DFT results

1. Fe4Pt3Ni (No. 47): HSE DOS within ~0.2 eV of E_F 0.300 states/eV per atom, DOS spin polarization near E_F -46.74 %, Voigt–Reuss–Hill shear modulus 60.36 GPa, Young's modulus (Voigt–Reuss–Hill average) 162.7 GPa, largest atomic spin magnetic moment 3.575 Bohr magnetons, ν (Hill average) 0.348
2. amorphous Sn17.6Al9.4Si5.8Zn3.2O64: r2SCAN+rVV10 (remark: a learned potential made the glass) gravimetric density 5.127 g/cc, E-modulus 130.103 GPa, mean cationic coordination number ⟨CN⟩ 5.147, average bond distance 1.947 Å, formation energy -2.267 eV/atom
3. La4Ag3Cu (No. 123), (110) slab, 7.8 Å film: PET-OMAD-S (machine-learned potential) γ_surf 0.73 J m⁻²
4. ferric arsenate (No. 5): r²SCAN theoretical band gap 2.53 eV
5. ZnIn2SnSb4 (I-42m), holes: r2SCAN+SOC (remark: The undoped crystal's own electrons and holes change the coefficient by 10 μV/K or more up to 10¹⁹ per cm³ at 300 K, up to 10¹⁹ at 600 K and up to 10²⁰ at 900 K, and the second set's often at heavier doping and lower temperature too. Those values, of which some even have their sign reversed, hang on the gap, and on giving electrons and holes the same relaxation time. r2SCAN usually makes a gap too narrow. HSE06 gives these bands a gap of 0.22 eV) maximum power factor divided by relaxation time at 600 K with a Seebeck coefficient magnitude of at least 100 μV/K 13 ×10¹⁰ W/(m K² s), maximum power factor divided by relaxation time at 900 K with a Seebeck coefficient magnitude of at least 100 μV/K 27 ×10¹⁰ W/(m K² s)
6. RbIO4 (I41/a): r²SCAN band-gap shift per unit pressure -4.5 meV/GPa, theoretical bandgap volume deformation potential α_V 0.10 eV, theoretical volume deformation potential of the minimum direct band gap 0.12 eV, bulk modulus under hydrostatic loading 22.8 GPa
7. Ba2(C3O3N3)(OCN) (No. 2): r²SCAN E_hull 28 meV per atom, cohesive energy 5.98 eV/atom, volumetric mass density 3.82 g/cc
8. TaSn2PtS8 (No. 156): rev-vdW-DF2 volume 21.0 A^3/atom
9. defect chalcopyrite HgIn2Te4: r2SCAN+rVV10 volume 35.1 A^3/atom [measured: volume = 33.81 Å³/atom (diffraction)]
10. Ca2Au7Sn2 (No. 12), 119Sn Mössbauer effect: r²SCAN chemical isomer shift of tin relative to SnO2 or CaSnO3 2.35 mm/s, QS(Sn) -1.67 mm/s, electric field gradient V_zz at Sn 20.2 ×10²¹ V/m², η of the EFG at Sn 0.11
11. ZrSe2(0001) on top of AgGaS2(110): r2SCAN+rVV10 work per unit area to separate the interface into two free surfaces 0.23 J m⁻², shortest nearest-neighbour distance across the interface 3.29 Å, interfacial dipole 0.04 eV
12. NiSn (P6/mmm): r²SCAN wavelength of the dip in reflectivity 440 nm, reflectivity at the dip 37 %
13. LaTaO4(001) on top of ZnAs(010): r2SCAN+rVV10 work per unit area to separate the interface into two free surfaces 0.85 J m⁻², shortest nearest-neighbour distance across the interface 1.91 Å, interfacial dipole -0.89 eV
14. ordered Ga0.25Al0.75N (No. 6), Fe_Ga: r2SCAN with HSE06 band edges transition level ε(2+/+) measured from the VBM 0.33 eV, transition level ε(2+/+) measured down from the CBM 4.60 eV, transition level ε(+/0) measured from the VBM 0.97 eV, donor ionization energy (+/0) 3.96 eV, acceptor ionization energy (0/-) 3.65 eV, transition level ε(0/-) measured down from the CBM 1.28 eV
15. Y3GaS6 (No. 36): HSE theoretical band gap 3.09 eV [measured: band gap = 2.88 eV (powder, optical absorption edge)]
16. Sc5SbBi4 (I4/m): r²SCAN volumetric mass density 7.313 g/cc, average nearest-neighbour interatomic distance 2.974 Å, unit-cell edge length a 9.470 Å, lattice constant c 5.988 Å, average nearest-neighbor distance at the 6-coordinate Sc site 2.995 Å